Formula & Space group & System & Functional & Calculated electronic band gap [eV] & lab value \\
\hline
C$_9$H$_{12}$N$_4$S & #2 & - & hybrid DFT (HSE06) & 3.19 & - \\
BiSbPo2Te & P21/m & - & r2SCAN+rVV10 & 0.00 & - \\
TiCrGe & Pnma & - & DFT (r2SCAN) & 0.00 & - \\
Cu2CdSiTe2Se2 & Fmm2 & - & hybrid DFT (HSE06) & 1.18 & - \\
ordered Cd$_{0.8}$Zn$_{0.2}$Te & #82 & - & DD-RSH-CAM with spin-orbit coupling & 1.79 & Cd0.8Zn0.2Te (alloy, F-43m): optical gap 1.57 eV (300 K, transmission cut-on energy, optical transmission) \\
Ruddlesden-Popper Ca$_3$Ti$_2$O$_7$ & - & - & hybrid DFT (HSE06) & 4.06 & band gap 3.94 eV (single crystal, 300 K, optical absorption) \\
BaZrP$_2$ & #194 & - & hybrid DFT (HSE06) & 0.00 & - \\
Cs2MnAuSe4 & Amm2 & - & hybrid DFT (HSE06) & 1.83 & - \\
CuHgMn$_2$O$_6$ & #12 & - & r2SCANh & 1.99 & - \\
Ca$_3$PdP$_2$ & #62 & - & hybrid DFT (HSE06) & 0.71 & - \\
Sr$_2$ReO$_4$ & #87 & - & hybrid DFT (HSE06) & 1.99 & - \\
TlV(SO$_4$)$_2$ & #147 & - & r2SCAN+U & 1.61 & - \\
Tl$_2$AgAsSe$_4$ & #1 & - & r2SCAN+rVV10 & 1.34 & - \\
LiSeH & #40 & - & hybrid DFT (HSE06) & 3.77 & - \\
Ag4TeS5 & I4/m & - & hybrid DFT (HSE06) & 0.00 & - \\
sodalite-type Ca$_4$Al$_6$WO$_{16}$ & #217 & - & hybrid DFT (HSE06) & 5.54 & - \\
AgCuSn & F-43m & (110) surface, 8.6 Å film & hybrid DFT (HSE06) & 0.00 & - \\
C & Fd-3m & - & RPBE & 4.10 & band gap 5.45 eV (diamond, undoped) \\
Mg$_6$Se$_5$S & #189 & - & DD-PBE0 & 3.69 & - \\
Ge3Te4 & R-3m & - & optB86b-vdW & 0.00 & - \\
RaAl2Sb2O7 & R32 & - & hybrid DFT (HSE06) & 4.51 & - \\
C$_9$H$_9$F$_3$N$_4$O$_4$ & #2 & - & r2SCAN+rVV10 & 3.51 & - \\
B32 LiIn & - & - & DFT (r2SCAN) & 0.00 & - \\
Ga$_5$Al$_2$P$_4$Sb$_3$ & #160 & - & hybrid DFT (HSE06) & 0.26 & - \\